Calculated properties

HSE predicts that tetragonal ErPaMoO6 in #102 (remark: 4f levels left out) has a calculated smallest valence-to-conduction band separation at the same k-point of 1.84 eV.

strained cells' stresses (r2SCAN) predicts that tetragonal Ag2MgSiS4 in #121 has a longitudinal elastic modulus (AMSET input) of 88 GPa.

r²SCAN gives monoclinic Ti4Ta2Ga3C3 in #15 an elastic constant C11 of 337 GPa, an elastic constant C12 of 73.0 GPa, an elastic constant C13 of 96.5 GPa, an elastic constant C22 of 335 GPa, an elastic constant C23 of 96.8 GPa and an elastic constant C33 of 294 GPa.

GGA-PBEsol gives VPd5Te2 in I4/mmm a cell volume per atom of 18.1 Å3/atom.

r²SCAN gives orthorhombic AgPdF5 in #71 a net magnetization of 0.05 μB/atom.

r2SCAN+rVV10 predicts that rhombohedral SrYbPBr in #160 has a shortest Yb–P distance of 2.80 Å, a shortest Sr–P distance of 2.97 Å and a shortest Yb–Br distance of 3.15 Å.

r2SCAN+U+rVV10 gives WTeBr9 in P21/m a cell volume per atom of 32.3 Å3/atom.

r²SCAN predicts that orthorhombic YWN3 in #40 has an yttrium phonon band centre of 155 cm^-1, a tungsten phonon band centre of 197 cm^-1 and a nitrogen phonon band centre of 528 cm^-1.

r2SCAN+rVV10 predicts that a film of ZnTe(110) on ferroelectric orthorhombic HfO2(110) has an ideal work of separation of 0.646 J m-2, a d_min (film–substrate) of 1.89 Å and a potential step due to the interface dipole of 1.50 eV.

PET-OMAD-S (machine-learned potential) gives cubic ZrPtZn2 in #216 a min. optical phonon freq. at Γ (imag. as negative) of 107.9 cm^-1.

r2SCANh gives monoclinic Sc2O2IBr in #12 (remark: doubtful: it includes the strain energy of another functional's geometry) a mixing enthalpy with respect to C2/m ScOI and C2/m ScOBr of 12.84 meV/atom.

GGA-PBEsol gives Cu3Au-type Pt3Cd (lattice parameters set to Pt3In values) a min. optical phonon freq. at Γ (imag. as negative) of 113.1 cm^-1.

r²SCAN gives hcp Fe in P63/mmc a cell volume per atom of 12.2 Å3/atom. Measurements on Fe (Im-3m) find a volume of 11.73 Å³/atom (diffraction).

r²SCAN predicts that triclinic Nb2VMo8 in #1 has a 450 nm reflectance of 59 %, a 550 nm reflectance of 60 %, a 633 nm reflectance of 61 % and a 650 nm reflectance of 62 %.

r²SCAN predicts that CuPd in P3m1 has a calculated bandgap energy of 0.00 eV. Experimentally, CuPd (Pm-3m) has a band gap of 0 eV (metallic, no gap).

r²SCAN predicts that monoclinic ordered Sn0.25Ge0.75S2 in #5 has a crystal density of 3.231 g/cc, an average nearest-neighbor distance ⟨d_NN⟩ of 2.239 Å, a lattice constant a of 8.144 Å, a unit-cell parameter b of 9.170 Å, a unit-cell parameter c of 8.163 Å and a cell angle beta (conventional cell) of 90.02 degrees.